Simulation summary

AM05 predicts that L12 VPd3 (+0.5% biaxial strain in the (001) plane) has a volume of 14 Å³ per atom. As measured, unstrained VPd3 (I4/mmm) has a volume of 14.34 Å³/atom (diffraction).

r²SCAN gives Ti4RhIr2 (space group R-3m) a mean Bader basin volume (Ti) of 10.2 Å³, a mean Bader basin volume (Rh) of 18.3 Å³ and a mean Bader basin volume (Ir) of 27.2 Å³.

r²SCAN gives Nb5CrRu4 (space group P4/mmm) a wavelength (dip in reflectance) of 500 nm and a reflectance (dip in reflectance) of 57 %.

r2SCAN+rVV10 predicts that Zr2SeS3 (space group Pmn21) has an electron mass within layers of 0.61 m_e, an electron density of states mass of 2.7 m_e, an effective density of conduction states at 300 K of 1.1e+20 per cm³, a distance to the next conduction band of 0.00 eV, a hole mass of 0.71 m_e and a hole mass within layers of 0.89 m_e.

r2SCAN+U gives RbNa2CeF6 (space group R3) a formation energy of -3.5 eV per atom.

r²SCAN predicts that BaV(BF4)F6 (space group Pnma) has a density of 3.20 g/cm³.

HSE06 predicts that TmNiP (space group P63/mmc) (remark: 4f levels left out) has a theoretical band gap of 0.0 eV.

r²SCAN gives Ni2B (dinickel boride) (space group Pnma) a field gradient Vzz (B) of 0.38 ×10²¹ V/m², a field gradient's asymmetry (B) of 0.96, a quadrupole coupling size (B) of 0.377 MHz and a highest NQR line (B) of 0.216 MHz.